| compound | symmetry | case | method | remark | result | expt. |
|---|---|---|---|---|---|---|
| half-Heusler MnNiSb | #216 | - | vdW-DF3-opt2 | - | lattice constant a 5.867 Å | a = 5.913 Å (diffraction) |
| monolayer PtS2 on TiSe2 | - | - | r2SCAN+rVV10 | - | energy per unit area to separate the interface into unrelaxed slabs 0.328 J m-2; interlayer spacing at the contact 2.991 Å; contact work function 5.526 eV; vacuum level shift on adding the 2D layer 0.011 eV | - |
| indium phosphide/AlAs1−xSbx (x = 0.4375), (110) orientation, at the in-plane lattice constant of InP | - | - | HSE06 + SOC | - | conduction-band offset (AlAs0.5625Sb0.4375 minus InP) 0.568 eV; valence-band offset (InP minus AlAs0.5625Sb0.4375) -0.388 eV; calculated band gap Eg of InP 1.384 eV; calculated band gap Eg of AlAs0.5625Sb0.4375 1.565 eV | - |
| CuAu-ordered CuGaS2 | #115 | - | GW (G0W0@r2SCAN) | - | calculated band gap 1.33 eV | CuGaS2 (phase not stated): band gap = 2.5 eV (single crystal, approximate) |
| FO12Y3Zr4 | #146 | - | HSE06 | - | average volume per atom 12.2 Å^3/atom | - |
| Ag2CrInO4 | C2/m | - | PBEsol | not the ground state | average volume per atom 13.1 Å^3/atom | - |
| Be3ZnSe4 | P-43m | at 5 GPa | vdW-DF3-opt1 | - | lowest zone-center optical phonon frequency (negative if imaginary) 95.67 cm⁻¹ | - |
| V7Al | R-3m | Tl substituting for Al, 1 in 4 | HSE06 | - | energy of substitution 1.52 eV | - |
| Cl9Cs3Mn2Rb | #164 | - | r2SCAN+U+rVV10 | - | formation enthalpy -1.92 eV/atom | - |
| BSeTiZr | #187 | - | PBEsol | - | C33 283.5 GPa; C44 132.6 GPa; νH 0.217; aggregate compressional wave velocity VP 6.769 km/s; aggregate shear-wave velocity VS 4.070 km/s; θD^el 538.1 K | - |
| Ca2Pt3Ge | R-3m | - | r2SCAN | - | N(EF) with SOC 0.47 per eV per atom | - |
| LaMgNi2Zn2 | #164 | - | r2SCAN | - | Bader partial charge averaged over La sites 1.45 e; Bader partial charge averaged over Mg sites 1.56 e; Bader partial charge averaged over Ni sites -0.99 e; Bader partial charge averaged over Zn sites -0.51 e | - |
| S5SbSc6 | #12 | 121Sb Mössbauer spectrum | r2SCAN | - | Sb Mössbauer shift δ (w.r.t. InSb) 1.60 mm/s; Mössbauer quadrupole coupling of antimony -0.09 mm/s | - |
| Fd-3m Ge(110) on P63/mmc LiO(10-10) | - | - | r2SCAN+rVV10 with HSE06 band edges | - | valence-band offset (Ge minus LiO) 1.80 eV; conduction-band offset (Ge minus LiO) -1.89 eV | - |
| Mo2Se4Te2W | #8 | - | rev-vdW-DF2 | doubtful | electron effective mass m* 0.59 m_e | - |
| C3Hf2In3Zr4 | #15 | - | r2SCAN | - | N(EF) with SOC 0.25 per eV per atom | - |